Zr6PtSi2 (P-62m) | rSCAN | formation energy -0.76 eV/atom
ZnPdPt2O6 (Cmmm) | r²SCAN + spin-orbit coupling (remark: The undoped crystal's own electrons and holes change the coefficient by 10 μV/K or more up to 10¹⁹ per cm³ at 900 K, and the second set's often at heavier doping and lower temperature too. Those values hang on the gap, and on giving electrons and holes the same relaxation time. r2SCAN usually makes a gap too narrow. HSE06 gives these bands a gap of 2.18 eV) | undoped conductivity over relaxation time (600 K) 0.00097 ×10¹⁸ per Ω m s | undoped conductivity over relaxation time (900 K) 0.042 ×10¹⁸ per Ω m s
platinum(II) sulfate (C2/c), temperature: 300, mass of: Pt, mass: 106.4 | Boltzmann equation in the hybrid HSE06, with Pt's mass set to 106.4 | share of the lattice thermal conductivity that is tunnelling between modes at 300 K by the Boltzmann equation in HSE06, with one element's mass changed 1.88 % | share of the heat-carrying phonons' scattering that is by four-phonon collisions at 300 K by the Boltzmann equation in HSE06, with one element's mass changed 22.8 % | free path beyond which half of the heat is carried at 300 K by the Boltzmann equation in HSE06, with one element's mass changed 64.6 nm | lattice thermal conductivity along a at 300 K by the Boltzmann equation in HSE06, with one element's mass changed 14.45 W/(m K) | lattice thermal conductivity along b at 300 K by the Boltzmann equation in HSE06, with one element's mass changed 9.67 W/(m K) | lattice thermal conductivity along c at 300 K by the Boltzmann equation in HSE06, with one element's mass changed 11.94 W/(m K)
copper aluminum ditelluride (Pm), under 1 GPa pressure | DD-PBE0 | calculated smallest direct gap 1.432 eV; vs lab value: CuAlTe2 (I-42d) at ambient pressure: band gap 2.06 eV
Ca2PdO4 (Pbam), Ca interstitial (Ca_i) | r²SCAN with HSE06 band edges (remark: further charges may be stable) | transition level above valence band (+2/0) 0.98 eV | transition level below conduction band (+2/0) 1.46 eV
FeRhF (P2/m) | r²SCAN | plasma frequency 3.43 eV | rms Fermi velocity 3.22 ×10⁵ m/s | resistivity times mean free path 17.3 ×10⁻¹⁶ Ω m² | lowest plasma frequency 0.62 eV | highest plasma frequency 4.30 eV | resistivity times mean free path along best axis 10.4 ×10⁻¹⁶ Ω m²
SnGe7Te8 (R3m), neutral vacancy on the Te sublattice (V_Te), Wyckoff position 3a at (0, 0, 0.76), Te-rich limit | r²SCAN+rVV10 | formation energy 2.06 eV
C10H4Br2O3 (P21/c) | r²SCAN+rVV10 | electrons per atom (filled shells, Br 4p) 5.0 | band centre from the valence band top (filled shells, Br 4p) -2.15 eV
Cs4Bi2O5 (P-1), (01-1) surface | r²SCAN+rVV10 | surface energy 0.31 J/m2
Co2SnTa4Se12 (C2/m) | r²SCAN+rVV10 | plasma frequency 1.12 eV | rms Fermi velocity 3.05 ×10⁵ m/s | resistivity times mean free path 143 ×10⁻¹⁶ Ω m² | lowest plasma frequency 0.26 eV | highest plasma frequency 1.90 eV | resistivity times mean free path along best axis 52.3 ×10⁻¹⁶ Ω m²
Hf2SnSe6 (R-3) | rMS-RPBEl (remark: doubtful: it includes the strain energy of another functional's geometry) | formation energy -0.90 eV/atom
CuInSn2O6 (R3), +1% uniaxial strain along [11-20] | r²SCAN | mean transverse strain -0.357 %
Ti2Os3Ge (P-3m1) | r²SCAN | shear modulus 145 GPa | Young's modulus 370 GPa
Na2TlMnCl8 (P-1) | r²SCAN+U+rVV10 | mean electron effective mass 19.00 m_e
InCdGaF6 (P312), +3.6% biaxial strain in the (0001) plane | r²SCAN | static dielectric constant 12.6
Sr0.5Pb0.5Zr0.25Hf0.75O3/BiScO3 heterostructure, pseudomorphic on LaInO3(001) | a dielectric-dependent hybrid + spin-orbit coupling | hole barrier from the first layer into the second 0.152 eV | calculated first layer's gap 4.347 eV | calculated second layer's gap 3.423 eV